CdMgS<sub>2</sub> [I4<sub>1</sub>/amd]
functional: r²SCAN shifted to the HSE06 gap
computed offset of the absorption onset above the band gap: 1.59 eV
threshold energy for direct absorption of 10 per micrometer: 3.81 eV
α at 589 nm (direct transitions only): 0.00 per μm
ideal solar cell efficiency for a 0.5 μm thick absorber with direct absorption only: 0.8 %

Mg2Ga3Al2 [P-1]
functional: r2SCAN meta-GGA
elastic stiffness C11: 76.2 GPa
elastic stiffness C12: 51.7 GPa
elastic stiffness C13: 49.6 GPa
elastic stiffness C22: 76.3 GPa
elastic stiffness C23: 57.5 GPa
elastic stiffness C33: 72.0 GPa

HfTiV2N4 [Pmm2]
functional: r2SCAN meta-GGA
computed band gap: 0.00 eV

AgPdNbO4 [Ama2], no spin
functional: r2SCAN meta-GGA
density ρ: 7.00 g/cm3
crystal binding energy relative to isolated atoms: 5.16 eV atom⁻¹
DOS at the Fermi level: 0.064 per eV per atom

AgCuCa<sub>4</sub> [C2/c]
functional: r2SCAN meta-GGA
n(Cu 3d) per atom summed over filled states: 9.9
centre of gravity of the occupied Cu 3d states with respect to the Fermi energy: -2.97 eV
n(Ag 4d) per atom summed over filled states: 9.9
centre of gravity of the occupied Ag 4d states with respect to the Fermi energy: -5.11 eV

BaCaAu2Zn2 [P-3m1]
functional: r2SCAN meta-GGA
near-Fermi-level density of states (DOS, window half-width ≈ 0.2 eV): 0.573 states/eV per atom

C<sub>26</sub>H<sub>32</sub>N<sub>6</sub>NiO<sub>8</sub> [P-1]
functional: r²SCAN+rVV10 shifted to the HSE06 gap
long-wavelength limit of the optical refractive index n<sub>∞</sub>: 1.78
ε<sub>∞</sub>: 3.17
refractive index at a wavelength of 589 nm: 1.83
long-wavelength Δn: 0.095
optical anisotropy Δn (589 nm): 0.101
Abbe coefficient: 24

C<sub>4</sub>H<sub>8</sub>N<sub>10</sub>O<sub>2</sub> [P-1]
functional: r²SCAN+rVV10
K/G: 2.00
v<sub>l</sub>: 5.23 km s⁻¹
transverse acoustic velocity: 2.87 km s⁻¹
average speed of sound: 3.20 km s⁻¹
Debye temperature θ<sub>D</sub>: 459 K
κ<sub>L</sub>,min: 1.4 W m-1 K-1

CdHg3S3Te [R3m]
functional: HSE06 hybrid DFT
computed band gap: 0.50 eV

TlLa<sub>3</sub> [Pm-3m]
functional: r²SCAN+rVV10
bulk modulus B<sub>0</sub>: 40 GPa

CaNb3O8 [Cm]
functional: r2SCAN meta-GGA
saturation magnetisation μ_0M_s: 0.066 T
Fermi-level spin polarization: 18 %

MgY<sub>4</sub> [R-3m]
functional: r2SCAN meta-GGA
L* value: 80
CIELAB red-green coordinate a*: -1
yellowness (b*): 4
chroma C*: 4

LiCuHgSnS4 [I-4]
functional: MACE-MPA-0 (machine-learned potential)
remark: without LO-TO splitting
ω<sub>max</sub>(Γ): 356 cm⁻¹

distorted infinite-layer FeCaO<sub>2</sub>
functional: r²SCAN+U and HSE06
strongest IR peak position: 328 cm⁻¹
band strength A of the most intense IR absorption: 1351 km/mol
sum of IR intensities: 2721 km/mol
highest polar LO phonon frequency: 666 cm⁻¹

BaTiP<sub>2</sub>O<sub>8</sub> [C2/m], valence-band holes
functional: HSE06+SOC
thermopower at 600 K for a doping level of 1e+18 cm⁻³: 762 μV/K
thermopower at 600 K for a doping level of 1e+19 cm⁻³: 564 μV/K
thermopower at 600 K for a doping level of 1e+20 cm⁻³: 366 μV/K
thermopower at 600 K for a doping level of 1e+21 cm⁻³: 172 μV/K

Ni<sub>2</sub>ZrP<sub>2</sub> [I4/mmm]
functional: r2SCAN meta-GGA
spectral reflectance R(λ) at 450 nm: 48 %
spectral reflectance R(λ) at 550 nm: 51 %
spectral reflectance R(λ) at 633 nm: 53 %
spectral reflectance R(λ) at 650 nm: 54 %

ScIrSb [F-43m], 121Sb Mössbauer spectrum
functional: r2SCAN meta-GGA
δ(Sb) relative to InSb: 2.18 mm/s
Sb Mössbauer quadrupole coupling constant e²qQ: 0.00 mm/s

Sc<sub>5</sub>Si<sub>3</sub> [P6<sub>3</sub>/mcm], neutral vacant silicon site, Si-rich
functional: r2SCAN meta-GGA
formation energy before geometry optimization: 3.30 eV

gamma-Ca2SiO4 [Pnma]
functional: r2SCAN meta-GGA
bulk modulus B<sub>0</sub>: 99 GPa
lab value: Ca2SiO4 (P21/c): bulk modulus 103 GPa (powder)

Ti<sub>2</sub>CsBr<sub>9</sub> [P2/c]
functional: r²SCAN+rVV10
average Cs Bader charge: 0.87 e
average Ti Bader charge: 1.92 e
average Br Bader charge: -0.52 e

BaB<sub>4</sub>O<sub>6</sub>F<sub>2</sub> [P2<sub>1</sub>/c]
functional: r2SCAN meta-GGA
hole effective mass along [100]: 3.6 mₑ
m<sub>h</sub>* along b: 11 mₑ
hole effective mass perpendicular to the ab plane: 33 mₑ

V3C2 [Cmcm]
functional: r2SCAN meta-GGA
bulk modulus B<sub>0</sub>: 288 GPa

Sr<sub>2</sub>BaO<sub>3</sub> [Immm], vacant oxygen site, site 2d at 0.5 0 0.5, in the growth that favours it most
functional: r²SCAN with HSE06 band edges
remark: further charges may be stable
energy of defect formation with the Fermi level at the gap centre: -0.55 eV

AcFrSe<sub>2</sub> [R-3m]
functional: r²SCAN+rVV10
NN Ac–Se separation: 3.13 Å
NN Fr–Se separation: 3.72 Å

TiMn<sub>2</sub>CoO<sub>6</sub> [R3]
functional: r²SCAN+U
heat capacity per unit mass at constant volume and 298 K: 0.611 J/g·K

amorphous Ta<sub>21.3</sub>Si<sub>7.2</sub>Ga<sub>1.5</sub>O<sub>70</sub>
functional: r²SCAN+rVV10
remark: a learned potential made the glass
minimum thermal conductivity κ<sub>min</sub> at 300 K from the Cahill model: 0.72 W m-1 K-1
Cahill-Pohl minimum thermal conductivity at high temperature: 0.77 W m-1 K-1
longitudinal acoustic (LA) sound velocity v<sub>LA</sub>: 3.83 km s⁻¹
shear-wave velocity V<sub>S</sub>: 2.15 km s⁻¹

Ca<sub>2</sub>Rb<sub>2</sub>Si<sub>3</sub>O<sub>9</sub> [Pc]
functional: r2SCAN meta-GGA
ε<sub>∞</sub>: 2.49
ionic dielectric constant: 4.22
refr. index: 1.58
n<sub>max</sub> − n<sub>min</sub>: 0.011
optical reflectivity at photon energies below E<sub>g</sub>: 0.050
electronic polarisability: 20.5 Å³ per formula unit

Ag<sub>2</sub>Ba<sub>3</sub>S<sub>4</sub> [C2/m]
functional: r²SCAN+rVV10
energy above the convex hull: 10 meV/atom
crystal binding energy relative to isolated atoms: 4.49 eV atom⁻¹
density ρ: 5.32 g/cm3

C<sub>6</sub>H<sub>6</sub>BrFeNO<sub>3</sub>S<sub>2</sub> [P2<sub>1</sub>/c], 57Fe nuclear gamma resonance (NGR) spectrum
functional: r²SCAN+rVV10
Fe isomer shift δ (vs. α-Fe): -0.14 mm/s
Fe quadrupole splitting: 0.47 mm/s
principal component of the electric field gradient at the iron site: 2.79 ×10²¹ V/m²
asymmetry parameter of the electric field gradient at Fe: 0.29

defect chalcopyrite zinc aluminum telluride
functional: r²SCAN+rVV10
square root of the c-axis mean-square displacement (MSD) of Zn at 298 K: 0.125 Å
r.m.s. amplitude of thermal vibration of Zn transverse to the c-axis at T = 298 K: 0.122 Å
square root of the c-axis mean-square displacement (MSD) of Al at 298 K: 0.107 Å
r.m.s. amplitude of thermal vibration of Al transverse to the c-axis at T = 298 K: 0.111 Å
square root of the c-axis mean-square displacement (MSD) of Te at 298 K: 0.107 Å
r.m.s. amplitude of thermal vibration of Te transverse to the c-axis at T = 298 K: 0.108 Å

Ac<sub>4</sub>O<sub>2</sub>S<sub>3</sub>F<sub>2</sub> [P-3m1], at 300 K
functional: r2SCAN meta-GGA
median mean free path (MFP) of heat-conducting phonons: 24 nm
median v<sub>g</sub> (heat carriers): 2.2 km s⁻¹
thermal-conductivity-weighted median phonon lifetime: 12 ps

Zr2NiCu [P21/m], (10-1) surface, no spin
functional: r2SCAN meta-GGA
surface energy per unit area: 1.59 J/m2